rhombohedral sodium azide by GW (G0W0 from PBEsol) => calculated band gap 7.5 eV
BaSrMg2S4 in Cm by r2SCAN+rVV10 => frequency of the softest optical mode at the Brillouin-zone center 78 cm-1, highest Γ-point phonon frequency including LO–TO splitting 443 cm-1, average frequency ω_avg of the polar lattice vibrations 120 cm-1
PtSSe in P21/m, no. 11, 2D slab, 3 layers by LDA => cleavage energy E_cl 0.5 J/m^2
LiCo3O4 in Cmmm, no. 65 by r2SCAN+U => crystal density 5.54 g/cm3
BaB2H2 in P-3m1, no. 164 by PBE => calculated band gap 0.0 eV
AlB2-type magnesium diboride in P6/mmm, no. 191 by r²SCAN => lowest zone-centre optic mode frequency (negative when imaginary) 340.5 cm-1, phonon contribution to the basal-plane electrical resistivity at room temperature 6.691 μΩ cm, phonon-limited resistivity along the c axis at room temperature 6.430 μΩ cm, electron-phonon coupling strength λ 0.690, electronic mean free path ℓ at room temperature 18.29 nm; vs measured: resistivity = 10 μΩ cm (AlB2 type, 300 K, clean sample), resistivity = 9.6 μΩ cm (polycrystal, 300 K), electron–phonon coupling constant = 0.89 (polycrystal, 87.7% dense, by McMillan's formula, McMillan formula with Tc = 39 K)
ThMg2 in I4/mmm, no. 139 by r²SCAN => crystal density 5.88 g/cm3, energy of cohesion 3.10 eV/atom, total density of states (TDOS) at E_F 0.665 per eV per atom
tin(IV) nitride in P31c, no. 159 by PET-OMAD-S (machine-learned potential) => lowest zone-centre optic mode frequency (negative when imaginary) 60.43 cm-1